Computed values

[DFT-r2SCAN] BeInAlSe4 in I-4: cell volume per atom = 24.1 Å^3/atom
[DFT-PBEsol] Nb2AlGa in Fdd2: cell volume per atom = 16.4 Å^3/atom
[DFT (LDA)] Mg3S2Se in R3m: cell volume per atom = 23.1 Å^3/atom
[DFT-r2SCAN] Ac3Ga2RhO9 in P-3m1: cell volume per atom = 12.4 Å^3/atom
[DFT-r2SCAN] Lu5Th3V5WRe2B32 in Pm: cell volume per atom = 10.3 Å^3/atom
[BLYP] α-yttrium trialuminide: cell volume per atom = 20.7 Å^3/atom
[DFT-r2SCAN] Rb2Bi2(SeO3)3F2 in Cm: cell volume per atom = 16.9 Å^3/atom [lab value: volume = 16.72 Å³/atom (293 K, diffraction)]
[DFT-PBEsol] Ta2NiSi2 in Immm: cell volume per atom = 13.8 Å^3/atom
[DFT-PBEsol] Ga2Al5P4Bi3 in R3m: cell volume per atom = 24.8 Å^3/atom
[HSE06+D3] C5Cl3BrOS in P21/c: cell volume per atom = 21.5 Å^3/atom
[DFT-r2SCAN] Pt2Al3 in P-3m1: cell volume per atom = 15.9 Å^3/atom
[DFT-r2SCAN] MgCd2Zn5Se8 in P3m1: cell volume per atom = 24.6 Å^3/atom